DFT results

Compound & Space group & Case & Method & Remark & Result & lab value \\
\hline
InGaN2 & I-42d, no. 122 & - & HSE06 hybrid DFT & - & computed electronic band gap 1.50 eV & In0.5Ga0.5N (alloy, wurtzite, P63mc): band gap 1.75 eV (film, 295 K, optical absorption) \\
junction between Si0.59375Ge0.28125Sn0.125 and germanium grown on Ge(001) & - & - & HSE06+SOC & - & VBO (first layer − the second layer) -0.295 eV; computed Eg(first layer) 0.761 eV; computed Eg(second layer) 0.716 eV & - \\
amorphous In–As–Se (9 at.% In, 40 at.% As and 51 at.% Se) & - & - & r²SCAN+rVV10 & a learned potential made the glass; this method failed its lab check; its conductivities tend to be low & kAF (T = 100 K) 0.149 W m-1 K-1; kAF (T = 150 K) 0.159 W m-1 K-1; kAF (T = 200 K) 0.163 W m-1 K-1; kAF (T = 250 K) 0.165 W m-1 K-1; kAF (T = 400 K) 0.167 W m-1 K-1; kAF (T = 500 K) 0.168 W m-1 K-1 & - \\
Ba2AgSbO6 & I4/m, no. 87 & - & HSE06 hybrid DFT & - & computed electronic band gap 1.86 eV & - \\
CoGe2 & Cmce, no. 64 & - & r2SCAN meta-GGA & - & N(EF) 0.33 per eV per atom & - \\
Sm(OH)2Cl & Pnma & - & HSE06+D3 & 4f levels left out & computed electronic band gap 6.22 eV & - \\
FeSb2 & Pnnm & (110) surface & r2SCAN meta-GGA & - & E_surf 0.85 J m-2 & - \\
La(CO3)(OH) & P212121, no. 19 & at 300 K & r2SCAN meta-GGA & - & intragranular κ_lat along the c axis (grain size 100 nm) 1.2 W m-1 K-1 & - \\
In2Ga3Sb5 & R3m & - & HSE06 hybrid DFT & - & average volume per atom 31.4 Å^3/atom & - \\
Ca2RhIrGa & Imm2 & - & r2SCAN meta-GGA & - & average volume per atom 20.3 Å^3/atom & - \\
W2O3(PO4)2 & Pnma, no. 62 & point defect Sb_{W}, site 4c at 0.2 0.25 0.6 & HSE06 hybrid DFT & - & ε(+/0) − Ev 1.33 eV; Ec − ε(+/0) 2.63 eV; ε(0/-) − Ev 2.85 eV; Ec − ε(0/-) 1.11 eV & - \\
Sc3MgIn2(11-4) surface & C2/m, no. 12 & Sc3MgIn2-terminated, with Sc3MgIn2 beneath & r2SCAN meta-GGA & - & mean tensile surface stress (τ11 + τ22)/2 0.9 N/m & - \\
NaV2Cl6 & C2/m, no. 12 & - & r²SCAN+U & - & magnetization 0.28 T; spin polarization at the Fermi level 100 % & - \\
Ba2SrSc2O6 & I4/mmm, no. 139 & electron carriers & HSE06+SOC & - & thermopower S with 1e+18 carriers/cm³ at 900 K -655 μV K⁻¹; thermopower S with 1e+19 carriers/cm³ at 900 K -457 μV K⁻¹; thermopower S with 1e+20 carriers/cm³ at 900 K -259 μV K⁻¹; thermopower S with 1e+21 carriers/cm³ at 900 K -75 μV K⁻¹ & - \\
LaRhAs & I41md, no. 109 & - & r2SCAN meta-GGA & - & position of the reflectivity dip 740 nm; reflectance at the dip 48 % & - \\
MoSeS & P-3m1 & - & r²SCAN+rVV10 & - & phonon cutoff frequency 445 cm^-1; ⟨ωph⟩ 249 cm^-1; first-moment Debye temperature 477 K; width of the widest forbidden frequency range between phonon bands 41 cm^-1; zero-point energy (ZPE) 46.2 meV atom⁻¹; constant-volume specific heat capacity at 298 K 0.317 J g⁻¹ K⁻¹ & - \\
C13H14ClN3O2 & P21, no. 4 & - & r²SCAN+rVV10 shifted to the HSE06 gap & - & energy at which direct absorption first reaches 1 per micrometre 4.48 eV; computed absorption onset energy minus bandgap 0.06 eV; energy at which direct absorption first reaches 10 per micrometre 4.69 eV; α at 589 nm (direct transitions only) 0.00 per μm; ideal solar cell efficiency η (thickness L = 0.5 μm, direct absorption) 0.0 % & - \\
La2PdCuO6 & R-3, no. 148 & - & MACE-MPA-0 (machine-learned potential) & - & second-order elastic constant C44 46.16 GPa; Hill-averaged Poisson ratio 0.365; longitudinal sound speed in the polycrystalline material 5.407 km s⁻¹; vt (polycrystal) 2.491 km s⁻¹; θD from the mean sound velocity 359.9 K & - \\
2H-MoSe2 & - & point defect Li_{Mo}, 1 in 8 & r²SCAN+rVV10 & doubtful: the moment doesn't fit the electron count, so bands are partly filled on this k-mesh & total magnetization of the cell 2.874 Bohr magnetons; max. atomic spin moment ms 0.531 Bohr magnetons & - \\
Na3NbS2Se2 & Fmm2, no. 42 & point defect Bi_{Se}, 1 in 8 & DD-RSH-CAM & doubtful & computed maximum gap around the Fermi energy 1.179 eV & - \\
Mn2(SO4)(OH)2 & C2/c & at 300 K & r²SCAN+U & - & median mean free path of heat-carrying phonons 16 nm; median heat-carrier speed 2.8 km s⁻¹; median relaxation time τ of the heat carriers 4.6 ps & - \\
Cs2Li2TiO4 & P-1, no. 2 & electron carriers & HSE06+SOC & - & thermopower S with 1e+18 carriers/cm³ at room temperature -422 μV K⁻¹; thermopower S with 1e+19 carriers/cm³ at room temperature -230 μV K⁻¹; thermopower S with 1e+20 carriers/cm³ at room temperature -80 μV K⁻¹ & - \\
Ti5VCrBi & P4/mmm, no. 123 & - & PBEsol+DMFT at 600 K with a fixed double counting, paramagnetic & - & energy gap from paramagnetic DMFT 0.0 eV; DMFT local moment μ_loc (instantaneous) 4.1 Bohr magnetons; DMFT local moment m_loc on long timescales 3.93 Bohr magnetons & - \\
tetragonal Ba4As2O(101)/trigonal CaMg2Sb2(0001) heterojunction & - & - & r²SCAN+rVV10 with HSE06 band edges & - & VBO (film − the substrate) 0.000155 eV; CBO (film − the substrate) -0.0416 eV & - \\
SrPd2GeP & I4mm & Li substituting for Pd, 1 in 10 & r2SCAN meta-GGA & - & D(E) averaged from about 0.4 eV below to about 0.4 eV above EF 0.411 states/eV per atom & - \\
NaCa2CoN3 & Cmcm, no. 63 & - & r2SCAN meta-GGA & - & crystal density 3.24 g/cm3; formation energy ΔEcp relative to the most competing phases 16 meV atom⁻¹; atomization energy per atom 4.08 eV atom⁻¹ & - \\
CuS3O9 & Cc & - & r2SCAN meta-GGA & - & ΔEf -1.14 eV atom⁻¹ & - \\
PdPt3In2Te6 & P-3m1, no. 164 & - & r²SCAN+rVV10 & - & real part of the dielectric constant at a wavelength of 633 nm 0.42; optical dielectric constant (imaginary part, 633 nm) 24 & - \\
K4CdCl6 & R-3c, no. 167 & - & r²SCAN+rVV10 & - & K RMS displacement per axis at 0 K 0.067 angstrom; Cd RMS displacement per axis at 0 K 0.044 angstrom; Cl RMS displacement per axis at 0 K 0.064 angstrom & - \\
Cm ScAl3N4(010) [wurtzite (11-20)] on P63/mmc InGaO3(0001) & - & - & r²SCAN+rVV10 & - & interfacial work of separation 2.63 J m-2; shortest film–substrate distance 1.72 angstrom; interface dipole potential step ΔV -0.150 eV & - \\
P63/mmc YCuO2(11-20) on P63mc GaN(0001)A & - & - & r²SCAN+rVV10 with HSE06 band edges & - & VBO (film − the substrate) 0.785 eV; CBO (film − the substrate) 1.51 eV & - \\
TiCrCo & Imma, no. 74 & - & r2SCAN meta-GGA & - & ε2 at 0.5 eV excluding the intraband (Drude) term 68; ε2 at 0.75 eV excluding the intraband (Drude) term 49; ε2 at 1 eV excluding the intraband (Drude) term 44; ε2 at 1.25 eV excluding the intraband (Drude) term 38; ε2 at 1.5 eV excluding the intraband (Drude) term 38; ε2 at 2 eV excluding the intraband (Drude) term 33 & - \\